Simulation summary

| crystal | symmetry | case | functional | remark | result | lab value |
|---|---|---|---|---|---|---|
| Zr3Ni4As4 | I-42m | - | r2SCAN shifted to the HSE06 gap | - | long-wavelength index of refraction 4.09; electronic part of the relative permittivity (ε<sub>el</sub>) 16.7; refractive index at 589 nm 4.48; birefringence in the long-wavelength limit 0.042; Δn at 589 nm 0.194; direct optical absorption onset E<sub>onset</sub> at 1 μm⁻¹ 1.23 eV | - |
| Sr2AgZn | Amm2 | - | HSE06 | - | frequency of the lowest Γ-point optical mode (negative values denote imaginary frequencies) 79.60 cm-1 | - |
| NbSbO<sub>4</sub> | Pnna | - | r2SCAN | - | elastic constant C<sub>44</sub> 50.5 GPa; elastic constant C<sub>55</sub> 11.5 GPa; elastic constant C<sub>66</sub> 16.8 GPa | - |
| Ag3CuF6 | P21/c | - | r2SCAN | - | magnetization M 0.00 μ_B/atom | - |
| AuMg<sub>4</sub>Sc<sub>5</sub> | P4/mmm | - | r2SCAN | - | partial DOS of Sc 3d states at E<sub>F</sub> per eV and Sc atom 1.12; partial DOS of Au 5d states at E<sub>F</sub> per eV and Au atom 0.076 | - |
| Ca3Cr2Ti3O12 | Ia-3d | - | r2SCAN+U | - | ⟨V<sub>Bader</sub>⟩(Ca) 11.5 Å³; ⟨V<sub>Bader</sub>⟩(Cr) 7.7 Å³; ⟨V<sub>Bader</sub>⟩(Ti) 8.2 Å³; ⟨V<sub>Bader</sub>⟩(O) 13.9 Å³ | - |
| Zr5MoCu2 | I4/mmm | - | r2SCAN | - | density of states N(E) averaged over approximately E<sub>F</sub> ± 0.2 eV 1.121 states/eV per atom | - |
| bcc Fe | Im-3m | - | r2SCAN+D3 | - | rigidity modulus μ of the isotropic aggregate 68.7 GPa; aggregate Young's modulus 183 GPa; isotropic transverse contraction ratio 0.332; elastic tensor component C<sub>11</sub> 232 GPa; elastic tensor component C<sub>12</sub> 157 GPa; elastic tensor component C<sub>13</sub> 157 GPa | shear modulus 81 GPa (bcc), Young's modulus 197 GPa (bcc), Poisson's ratio 0.29 (polycrystal, 295 K), C11 237 GPa (α, bcc, single crystal, 298 K), C12 141 GPa (α, single crystal) |
| Pnma Ca2GeO4(101) on P-6m2 InSe(0001) | - | - | r2SCAN+rVV10 | - | work of interfacial separation 0.308 J m⁻²; shortest nearest-neighbor distance across the interface 3.02 Å; interfacial dipole shift -0.441 eV | - |
| TiVPt2 | P4/mmm | - | r2SCAN | - | G 116 GPa; modulus of elasticity 294 GPa; Poisson ratio (ν) 0.27; mass per unit volume 13.7 g/cm^3; bulk modulus −V(∂P/∂V) 215 GPa; universal anisotropy index A^U 0.88 | - |
| V<sub>2</sub>Te<sub>2</sub>O<sub>9</sub> | P2<sub>1</sub>/c | vanadium self-interstitial, in the growth that favours it most | r2SCAN with HSE06 band edges | further charges may be stable | formation energy at the VBM for charge state +5 -7.50 eV; formation energy at the VBM for charge state +4 -6.00 eV; formation energy at the VBM for charge state +3 -4.10 eV; formation energy at the VBM for charge state +2 -2.28 eV; formation energy at the VBM for charge state +1 -0.04 eV | - |
| AgNi<sub>2</sub>Cr | P4/mmm | at 10 GPa | MACE-MPA-0 (machine-learned potential) | - | mean atomic volume 12.2 Å3/atom | - |
| AgFeSrP | P4/nmm | - | r2SCAN | - | electric field gradient V<sub>zz</sub> at Ag 12.5 ×10²¹ V/m²; asymmetry parameter of the electric field gradient at Ag 0.01; electric field gradient V<sub>zz</sub> at P 0.54 ×10²¹ V/m²; asymmetry parameter of the electric field gradient at P 0.61 | - |
| Ir<sub>7</sub>Ru<sub>5</sub> | Cm | - | r2SCAN | - | density of electronic states at ε<sub>F</sub> 0.93 per eV per atom | - |
| Sr2PdAg | P21/m | - | r2SCAN | - | enthalpy of formation -0.46 eV/atom | - |
| Cs3TlCa2Br9 | P-3m1 | - | r2SCAN+rVV10 | - | electric field gradient V<sub>zz</sub> at Tl -0.27 ×10²¹ V/m²; asymmetry parameter of the electric field gradient at Tl 0.92; electric field gradient V<sub>zz</sub> at Ca 0.127 ×10²¹ V/m²; asymmetry parameter of the electric field gradient at Ca 0.50; unsigned quadrupole coupling constant (QCC) of Ca 0.125 MHz; highest Ca NQR frequency 0.026 MHz | - |
| Na6Ca3U2O12 | C2 | - | r2SCAN | - | U 6d orbital occupancy per atom 1.8; mean energy of the filled uranium 6d states measured from the valence band edge -2.93 eV; U 5f orbital occupancy per atom 2.5; mean energy of the filled uranium 5f states measured from the valence band edge -1.67 eV; O 2p orbital occupancy per atom 4.9; mean energy of the filled oxygen 2p states measured from the valence band edge -1.76 eV | - |
| a-Ta<sub>2</sub>O<sub>5</sub>–BaO (61.3 mol% Ta<sub>2</sub>O<sub>5</sub>, 38.7 mol% BaO) | - | - | r2SCAN with HSE06's shift | a learned potential made the glass | calculated Tauc optical gap 4.819 eV; refractive index at 633 nm 2.004 | - |
| OsTl<sub>2</sub>K<sub>2</sub>O<sub>6</sub> | C2/m | Mössbauer signal from 189Os nuclei | r2SCAN | - | Os isomer shift relative to a ¹⁸⁹Ir source -2.41 mm/s | - |
| Pt2Si | I4/mmm | Ga substituting for Pt, 12.5% Ga | r2SCAN | - | cell length a 3.951 Å; cell parameter along the c axis 6.010 Å; average distance from the dopant site to its 10 nearest neighbors 2.725 Å; volumetric strain based on volume per atom 1.223 % | - |
| La5Sn3N | C2/m | 119Sn Mössbauer spectrum | r2SCAN | - | average isomer shift relative to CaSnO<sub>3</sub> or SnO<sub>2</sub> 1.93 mm/s | - |
| wurtzite AlSb | - | - | HSE06+D3 | - | calculated minimum direct energy gap 1.71 eV; mass per unit volume 4.39 g/cm^3 | AlSb (F-43m): density 4.18 g/cm³ (solid at its melting point); AlSb (zincblende, F-43m): smallest direct gap 2.32 eV (77 K, optical) |
| Nb<sub>2</sub>Si<sub>2</sub>O<sub>12</sub>S | Cc | - | r2SCAN | - | dimensionless Fröhlich hole–phonon coupling constant 6.15; average ħω_LO 87 meV | - |
| vanadium nitride (100) [Fm-3m] grown on copper disulfide (100) [Pa-3] | - | - | r2SCAN+rVV10 | - | work of interfacial separation 1.27 J m⁻²; shortest nearest-neighbor distance across the interface 2.48 Å; contact potential V<sub>c</sub> -1.49 eV | - |